Simulation summary

formula; symmetry; system; theory; calculated band gap Eg [eV]; experiment
copper zirconium fluoride CuZrF6; P-1; -; DFT-PBEsol; 0.00; -
ThSeF2; Pmmn; -; revM06; 5.10; -
MnBa3Sb2O6; P-3m1; at 9 gigapascals; PBEsol+DMFT; 0.00; -
lead cerium fluoride Pb2CeF8; C2/m; -; r2SCAN+rVV10; 1.38; -
magnesium scandium telluride MgSc2Te4; C2/m; -; hybrid DFT (HSE06); 1.30; -
Sc4FeAl3; P4/mmm; -; DFT (LDA); 0.00; -
niobium vanadium oxide NbV3O10; P1; -; LC-ωPBE; 8.35; -
La2CaB10O19; C2; -; GW (G0W0 from r2SCAN); 9.13; band gap 8.3 eV
barium yttrium indium telluride Ba2YInTe5; Cmc21; -; PBE0; 2.10; band gap 1.36 eV (powder, diffuse reflectance)
LaNbS4; P2/c; -; hybrid DFT (HSE06); 1.69; -
samarium cobalt silicide SmCoSi; P4/nmm; -; DFT (LDA); 0.00; -
TaNb10 intermetallic; C2/m; +1.5% (001) biaxial strain; DFT (r2SCAN); 0.00; -
HfIrSn intermetallic; P-62m; -; DFT-PBEsol; 0.00; -
Mg3Cd3Se5Te; P3m1; -2.4% uniaxial strain along [0001], other dimensions held; hybrid DFT (HSE06); 1.48; -
manganese platinum oxide MnPt3O8; R-3m; -; hybrid DFT (HSE06); 3.19; -
cesium rubidium europium chloride Cs2RbEuCl6; R-3m; -; hybrid DFT (HSE06); 2.70; -
HfNiSi2; Pmn21; -; hybrid DFT (HSE06); 0.00; -
Sr3RhRu2O9; P-3m1; -; hybrid DFT (HSE06); 0.00; -
Na2InSbI6; R3; -; evGW0@PBEsol; 2.20; -
orthorhombic tridymite (SiO2); C2221; uniaxially strained by -2% along [001]; hybrid DFT (HSE06); 7.46; unstrained SiO2 (phase not stated): band gap 9.0 eV (indirect)
TaSnSSe3; P3m1; -; hybrid DFT (HSE06); 0.00; -
C8H14Cl2N10; P-1; -; hybrid DFT (HSE06); 2.88; -
brownmillerite Sr2In2O5; Ima2; -; hybrid DFT (HSE06); 2.30; -
Ga4AlP2As3; R3m; +3% biaxial strain in the (0001) plane; DFT-PBEsol; 0.55; -